CsCd2Se3 [Cm, no. 8] (spin-restricted) was studied in r2SCAN+rVV10, where its density ρ equals 5.03 g/cm3 and its atomisation energy per atom equals 2.78 eV per atom. Within PBE, WP [I41md, no. 109] is found to have a min. optical phonon freq. at Γ (imag. as negative) of 113.0 cm⁻¹. Experimentally, PbF2 (Fm-3m) has a band gap of 5.0 eV (cubic). Within PW91, fluorite-type PbF2 is found to have a computed electronic band gap of 4.43 eV. In experiments on CoGeO3 (C2/c), the ordered moment is 2.86 μB (single crystal, for Co, 3 K, single-crystal neutron diffraction). Within r2SCAN+U, CoGeO3 [Fdd2, no. 43] (remark: the magnetic order is undecided) is found to have a maximum local magnetic moment of 2.61 μB, a J_s of 0.66 T and an E(lowest non-FM order) − E(FM) of 0.0 meV per magnetic atom. Na2AlBS4 [I-4, no. 82] was studied in r2SCAN+rVV10, where its decomposition energy (negative if stable) equals 45 meV/atom. Cs2Cu2TiSe4 [P42/mcm, no. 132] was studied in r2SCAN+rVV10, where its density ρ equals 5.20 g/cm3, its decomposition energy (negative if stable) equals -61 meV/atom and its atomisation energy per atom equals 3.99 eV per atom. Within vdW-DF2, CuBeN [P21/c] is found to have a computed smallest direct gap of 1.394 eV. In the lab, unstrained CdSe (hexagonal, P63mc) shows a thermal conductivity of 6.9 W/(m K) (single crystal, along c). In the lab, unstrained CdSe (hexagonal, point group 6mm, P63mc) shows a thermal conductivity of 6.2 W/(m K) (single crystal, in the basal plane, 293 K). In the lab, unstrained CdSe (wurtzite, P63mc) shows a thermal conductivity of 6.2 W/(m K) (single crystal). sphalerite-type CdSe ((001)-plane biaxial strain: +0.8%) was studied in PET-MAD-S 1.6 (machine-learned potential), where its directionally averaged lattice thermal conductivity κ_L at 300 K equals 9.854 W/(m·K), its κ_L (⊥ c, 300 K) equals 9.811 W/(m·K), its c-axis component of the lattice thermal conductivity tensor at 300 K equals 9.939 W/(m·K) and its average κ_L at 300 K (isotopically pure) equals 10.15 W/(m·K).